crystal & symmetry & system & functional & remark & result & expt. \\
\hline
orthorhombic Ag₇Zn₃Ga₂ & Fmmm & - & r²SCAN & - & E_form 0.01 eV per atom & - \\
rhombohedral CaSc₂TiO₆ & R3 & Sc-on-Ti antisite, in the growth that favours it most & r2SCAN with HSE06 band edges & further charges may be stable & defect formation enthalpy with the Fermi energy at midgap -0.40 eV & - \\
La₂Hf₂O₇(110)/Cs₂ZrCl₆(110) stack & - & - & r2SCAN+rVV10 with HSE06 band edges & - & barrier height for holes going from the film to the substrate 1.38 eV; barrier height for electrons going from the substrate to the film 2.36 eV & - \\
trigonal SrMg₃Al₈ & P3m1 & - & r²SCAN & - & ε1 at 633 nm -26; imaginary part of the relative permittivity at 633 nm 28 & - \\
TiTa2Nb6 & C2/m & - & r²SCAN & - & theoretical VBM–CBM gap 0.00 eV & - \\
SrRhSi & P4/nmm & - & r2SCAN+rVV10 & - & ε1 at 633 nm -4.0; imaginary part of the relative permittivity at 633 nm 10 & - \\
orthorhombic YRh₃Si₂ & Imma & - & r²SCAN & - & r2SCAN-calculated adhesion work W_adh at the interface with MgO(001) 0.51 J m⁻²; r2SCAN adhesion-to-cohesion ratio on the (001) surface of MgO 0.13 & - \\
Cs2ZnBiH & P21/m & - & r2SCAN+rVV10 & - & 6p-projected electron count per Bi site in the occupied bands 4.6; bismuth 6p band centre (filled states only, valence band top at zero) -0.86 eV; 1s-projected electron count per H site in the occupied bands 1.6; hydrogen 1s band centre (filled states only, valence band top at zero) -3.67 eV & - \\
monoclinic Sb₂SeS₂ & C2/m & negative charge carriers (e⁻) & r2SCAN + SOC & The undoped crystal's own electrons and holes change the coefficient by 10 μV/K or more up to 10¹⁸ per cm³ at 900 K, and the second set's often at heavier doping and lower temperature too. Those values hang on the gap, and on giving electrons and holes the same relaxation time. r2SCAN usually makes a gap too narrow. HSE06 gives these bands a gap of 1.36 eV & (S²σ/τ)_max at T = 300 K 9.8 ×10¹⁰ W/(m K² s); (S²σ/τ)_max at T = 600 K 21 ×10¹⁰ W/(m K² s); (S²σ/τ)_max at T = 900 K 29 ×10¹⁰ W/(m K² s) & - \\
orthorhombic NbFeSi & Pnma & - & r²SCAN & - & largest site-resolved magnetic moment 2.35 μ_B; magnetization 0.00 T; spin polarization ratio at the Fermi energy (absolute value) 0.00 %; energy gain of the FM state over the most stable alternative spin configuration -66 meV per magnetic atom & - \\
CuInTe2 & I-42d & - & GGA-PBEsol & - & single-crystal elastic constant C44 28.49 GPa; Voigt-Reuss-Hill Poisson ratio ν_VRH 0.320; longitudinal sound speed in the polycrystalline material 3.597 km/s; S-wave velocity of the polycrystalline material 1.852 km/s; Debye temperature ΘD from the average sound velocity 199.7 K & Poisson's ratio 0.313, longitudinal speed of sound 3.516 km/s (polycrystal, 295 K, ultrasonic pulse-echo), transverse speed of sound 1.853 km/s (polycrystal, 295 K, ultrasonic pulse-echo), Debye temperature 191 K (chalcopyrite, calorimetric, 0 K value, low-temperature specific heat) \\
hexagonal ScNi₂Sn & P6₃/mmc & - & r²SCAN & - & Drude plasma energy ħΩ_p 3.34 eV; √⟨v_F²⟩ 4.43 ×10⁵ m/s; λ × ρ0 19.9 ×10⁻¹⁶ Ω m²; plasma frequency along the direction where it is lowest 2.25 eV; ωp,max 4.84 eV; resistivity–mean free path product along the best axis 9.87 ×10⁻¹⁶ Ω m² & - \\
monoclinic Ta₃Mo & P2/m & - & revTPSS & - & density of states N(E) averaged over approximately EF ± 0.2 eV 1.033 states/eV per atom; mean magnitude of the group velocity on the Fermi surface 4.556 10⁵ m/s & - \\
monoclinic Hf₇SnO₁₅ & P2₁ & - & r²SCAN & - & relative area of the most exposed facet family in the Wulff construction 74 %; flatness of the Wulff polyhedron 5.33 & - \\
trigonal CaAlSnH & P3m1 & - & r²SCAN & - & energy above the hull (EAH) 13 meV atom⁻¹; cohesive energy of the solid 3.26 eV per atom; mass per unit volume 3.75 g/cc; E_form (SOC) -0.446 eV per atom & - \\
Sc7In & Fm-3m & - & r²SCAN & - & imaginary part of the interband dielectric function at 0.5 eV 86; imaginary part of the interband dielectric function at 0.75 eV 64; imaginary part of the interband dielectric function at 1 eV 42; imaginary part of the interband dielectric function at 1.25 eV 29; imaginary part of the interband dielectric function at 1.5 eV 21; imaginary part of the interband dielectric function at 2 eV 10 & - \\
β-Al1.5Ga0.5O3/β-Al0.5Ga1.5O3 on β-Al1.5Ga0.5O3(010) & - & - & a dielectric-dependent hybrid + SOC & - & barrier height for electrons going from the first layer to the second layer -1.085 eV; theoretical Eg(first layer) 7.064 eV; theoretical Eg(second layer) 5.739 eV & - \\
cubic K₂PdBr₆ & - & - & r2SCAN+rVV10 & - & mean atoms-in-molecules (AIM) basin volume for K 22.1 Å3; mean atoms-in-molecules (AIM) basin volume for Pd 14.0 Å3; mean atoms-in-molecules (AIM) basin volume for Br 34.3 Å3 & - \\
rhombohedral CdSn₄(PO₄)₆ & R-3 & - & r²SCAN & - & theoretical minimum direct band gap with spin-orbit coupling 3.94 eV & - \\
triclinic C₆H₁₆Cl₆N₄O₄Re & P-1 & - & r2SCAN+rVV10 & - & total magnetic moment per atom 0.08 μ_B/atom & - \\
Ca₂MnI₆ & - & neutral Mn-on-Ca antisite in a sheet, 36-atom cell & HSE & - & valence band maximum below the vacuum level 7.02 eV & - \\
tetragonal MnHf(AsO₄)₂ & I-4m2 & at 600 K & r2SCAN+U & - & lattice thermal conductivity along the a axis 3.4 W m⁻¹ K⁻¹; lattice thermal conductivity along [010] 3.4 W m⁻¹ K⁻¹; κL,c 4.1 W m⁻¹ K⁻¹ & - \\
CaYAu2 & P4/mmm & - & r²SCAN & - & Ca 3d projected DOS at the Fermi level (states/eV per Ca atom) 0.39; Y 4d projected DOS at the Fermi level (states/eV per Y atom) 0.99; Au 5d projected DOS at the Fermi level (states/eV per Au atom) 0.080 & - \\
monoclinic Na₂CuNiF₆ & P2₁/c & - & r2SCAN+U shifted to the HSE06 gap & - & refractive index at 48° from [001] at a wavelength of 589 nm 1.45; index of refraction at 18° to the a-axis for a wavelength of 589 nm 1.50; 589 nm refractive index along an indicatrix axis inclined at 7° to b 1.50 & - \\
orthorhombic Ba₃Ti₂O₇ & Fmm2 & (250)-oriented surface, terminated by BaO₂ (out of Ba₃Ti₂O₇) over BaTiO₂ (out of Ba₃Ti₂O₇), Ba₂TiO₅ (out of Ba₃Ti₂O₇), Ba₂Ti₂O₅ (out of Ba₃Ti₂O₇) and Ba₃Ti₂O₇, from the bulk band edges & HSE & - & valence band maximum below the vacuum level 5.52 eV & - \\
tetragonal YZrGa & I4/mmm & - & r²SCAN & - & total magnetic moment per atom 0.00 μ_B/atom & - \\
cubic Lu₂Sn₂O₇ & Fd-3m & - & HSE & - & theoretical VBM–CBM gap 4.42 eV & - \\
HfRuFeGe & F-43m & - & r2SCAN+rVV10 & - & median energy of optical excitations 2.543 eV & - \\
cubic Lu₂Rh₂O₇ & Fd-3m & - & r²SCAN & - & first-neighbor distance r(Rh–O) 1.98 Å; first-neighbor distance r(Lu–O) 2.17 Å & - \\
rhombohedral Ca₂Pt₆GaB & R-3m & - & r²SCAN & - & Drude plasma energy ħΩ_p 4.15 eV; √⟨v_F²⟩ 5.59 ×10⁵ m/s; λ × ρ0 16.4 ×10⁻¹⁶ Ω m²; plasma frequency along the direction where it is lowest 4.05 eV; ωp,max 4.33 eV; resistivity–mean free path product along the best axis 14.2 ×10⁻¹⁶ Ω m² & - \\
tetragonal Na₂GdYO₄ & I-4m2 & - & r²SCAN & - & effective mass of electrons in the (001) plane 0.51 mₑ; electron effective mass along the c axis 0.39 mₑ & - \\
Cs2S3 & Cmc21 & - & r2SCAN+rVV10 and r2SCAN & - & dimensionless Fröhlich coupling strength for electrons 3.21; Eb (electron polaron) 55 meV; electron polaron effective mass 1.6 mₑ; Fröhlich electron-phonon coupling parameter for holes 6.84; mean longitudinal optical phonon energy 16 meV & - \\